## Mg2CdHgTe4 (space group P3m1), -2% biaxial strain in the (0001) plane
HSE06 hybrid DFT results
calculated smallest direct gap: 1.387 eV
energy relative to the unstrained cell: 6.266 meV/atom
mean in-plane stress, positive in tension: -1.474 GPa

## ScIn3N4 (space group P-43m)
mBEEF results
calculated smallest direct gap: 1.430 eV

## Mg2Pb5Se2Te5 (space group R3m, #160), (0001)-plane biaxial strain: +0.5%
DFT (PBEsol) results
calculated smallest direct gap: 0.463 eV

## Ca6ZrSe8 (space group Fm-3m), at 4 GPa
vdW-DF3-opt1 results
calculated smallest direct gap: 1.341 eV

## HfTi4S10 (space group C2/m), -0.8% biaxial strain in the (001) plane
r²SCAN+rVV10 results
calculated smallest direct gap: 0.349 eV

## delafossite copper aluminum oxide (space group R-3m, #166), -2% strain applied along the [0001] axis
r²SCAN0 results
calculated smallest direct gap: 4.994 eV

## Al3Ga4P3As4 (space group Imm2, #44)
HSE06 hybrid DFT results
calculated smallest direct gap: 2.016 eV

## Sr2SnO4 (space group P21/c)
HSE06 hybrid DFT results
calculated smallest direct gap: 4.106 eV
experiment: Sr2SnO4 (Cmce): optical gap = 4.6 eV (roughly, at an unstated temperature, by optical absorption)

## Ca2Se3 (space group I41md, #109)
HISS+SOC results
calculated smallest direct gap: 1.292 eV

## Ga2Al3PAs4 (space group Imm2, #44), pressurized to 2 GPa
N12 results
calculated smallest direct gap: 1.460 eV

## GaInSc2N4 (space group Pm, #6), constrained to the Sc2InAlN4 lattice
WC results
calculated smallest direct gap: 1.768 eV

## cooperite (platinum(II) sulfide), (100)-plane biaxial strain: -3%
M11 results
calculated smallest direct gap: 6.428 eV
experiment: PtS (tetragonal, B17, P42/mmc): band gap = 0.64 eV (polycrystal, thermal gap, p-type)

## AlGa3BAs5 (space group Imm2, #44)
HSE06 hybrid DFT results
calculated smallest direct gap: 1.275 eV

## strontium titanate (SrTiO3) (space group P21/m, #11)
r²SCAN+D3(BJ)-ATM results
calculated smallest direct gap: 4.617 eV
experiment: SrTiO3 (Pm-3m): smallest direct gap = 3.74 eV (photoelectrolysis quantum efficiency)

## In3Ga3SSe5 (space group Cm), +1% biaxial strain in the (001) plane
r2SCAN meta-GGA results
calculated smallest direct gap: 1.144 eV

## CaWSe4 (space group I41/a)
r2SCAN meta-GGA results
calculated smallest direct gap: 0.743 eV

## Al3N2P (space group Imm2, #44)
HSE06 hybrid DFT results
calculated smallest direct gap: 0.469 eV

## ZnMg2O3 (space group I4/mmm, #139), -0.8% strain applied along the [001] axis
DFT (PBEsol) results
calculated smallest direct gap: 3.403 eV

## Ag3RbSe2 (space group P-3m1, #164)
HSE06 hybrid DFT results
calculated smallest direct gap: 2.934 eV

## BaHOBr (space group P63mc, #186), constrained to the SrHOBr lattice
HSE06 hybrid DFT results
calculated smallest direct gap: 6.311 eV

## TiHf2Pb3O9 (space group P3m1, #156)
M08-HX results
remark: doubtful: the step to a band edge, which was taken from another method's bands, may not hold here
calculated smallest direct gap: 7.143 eV

## ottemannite (tin sesquisulfide), +1.5% strain applied along the [010] axis
HSE06 hybrid DFT results
calculated smallest direct gap: 1.613 eV
energy relative to the unstrained cell: 1.261 meV/atom
uniaxial stress, positive in tension: 1.047 GPa

## InGaAl2Sb2As2 (space group Cm), +1.2% uniaxial strain along [010]
r2SCAN meta-GGA results
calculated smallest direct gap: 0.600 eV

## α-Cu2BaSe2
HSE06 hybrid DFT results
calculated smallest direct gap: 1.653 eV
experiment: band gap = 1.63 eV (diffuse reflectance)

## NiCaF6 (space group R-3, #148), +4.5% strain applied along the [1-100] axis
DD-r²SCANH results
calculated smallest direct gap: 6.776 eV

## C8H5ClAs4 (space group P-1, #2)
r²SCAN+D4 results
calculated smallest direct gap: 1.840 eV

## benitoite-type BaSi4O9
M05-2X results
calculated smallest direct gap: 9.468 eV

## Cd6SSe4Te (space group C2)
SCAN+rVV10 results
calculated smallest direct gap: 0.865 eV

## InZn2AgS4 (space group I-42m, #121)
HSE06 hybrid DFT results
calculated smallest direct gap: 2.179 eV
hole mass (harmonic mean over directions): 0.429 m_e

## MgZn2S3 (space group P3m1), at 2 GPa
DFT-LDA results
calculated smallest direct gap: 2.574 eV

## ordered Sn0.125Si0.875 (space group Pmm2, #25)
HSE06 hybrid DFT results
calculated smallest direct gap: 0.975 eV

## PbHg2ZnSe4 (space group R3m), on the lattice of PbHg2ZnS4
TPSS results
calculated smallest direct gap: 0.608 eV